Compound	Symmetry	System	Theory	Lattice thermal conductivity along c at 300 K by the Boltzmann equation in r2SCAN [W/(m K)]	measured
trigonal Th2SiH2S	P-3m1	temperature: 300	r²SCAN	9.41	-
rhombohedral LaAlO3	R-3c	temperature: 300	r²SCAN	11.24	thermal conductivity = 11.5 W/(m K) (295 K, dc heated bar)